At the r²SCAN+rVV10 level, Tl2CeI4Br2 (C2/m, #12) shows a volume per atom of 39.2 A^3/atom.

According to HSE06, cubic Mn$_{3}$Si (Fm-3m) (-1.2% strain applied along the [001] axis) (remark: doubtful) has a volume per atom of 10.8 A^3/atom. In experiments on unstrained Mn3Si (Fm-3m), the volume is 11.71 Å³/atom (diffraction).

At the vdW-DF-C09 level, rock-salt CdS (Fm-3m) shows a volume per atom of 20.0 A^3/atom. In experiments on CdS (F-43m), the volume is 24.81 Å³/atom (diffraction).

According to r2SCAN, monoclinic Ba$_{2}$Pd$_{6}$AlSn (C2/m) has a volume per atom of 23.0 A^3/atom.

At the r²SCAN+rVV10 level, rhombohedral NiGaS$_{2}$Cl (R3m) shows a volume per atom of 19.4 A^3/atom.

At the r2SCAN level, cubic CoAlSi (F-43m) shows a volume per atom of 13.5 A^3/atom.

According to r2SCAN, monoclinic Ag$_{2}$HgSiSeS$_{3}$ (Pc) has a volume per atom of 23.2 A^3/atom.

At the r2SCAN level, rhombohedral Ti$_{5}$Si (R32) (5 GPa) shows a volume per atom of 15.6 A^3/atom.

At the r2SCAN level, orthorhombic TiIrPtFe (Pmmm) (remark: doubtful) shows a volume per atom of 14.2 A^3/atom.

According to PET-OMAD-S+D3(BJ) (machine-learned potential), HP1-SiS2 (P21/c) (at 8 GPa) has a volume per atom of 17.2 A^3/atom. When SiS2 (I-42d) at ambient pressure is measured, the volume is 21.34 Å³/atom (diffraction).

According to SevenNet-0 (machine-learned potential), monoclinic Ge$_{5}$Si$_{4}$C$_{3}$ (Pm) has a volume per atom of 16.8 A^3/atom.

According to r2SCAN, tetragonal FeIn$_{2}$Si (P4/nmm) has a volume per atom of 18.2 A^3/atom.

At the AM05 level, monoclinic Ag$_{2}$CdSnS$_{2}$Se$_{2}$ (C2) shows a volume per atom of 25.7 A^3/atom.

According to vdW-DF-cx, BrIOSr2 (Ima2, no. 46) (-0.75% (100) biaxial strain) has a volume per atom of 29.0 A^3/atom.

According to r²SCAN+U, orthorhombic BaTm$_{2}$CoO$_{5}$ (Pnma) has a volume per atom of 13.3 A^3/atom.

At the HSE06 level, chalcopyrite AgAlS$_{2}$ shows a volume per atom of 21.4 A^3/atom. Measurements on it find a volume of 20.80 Å³/atom (diffraction).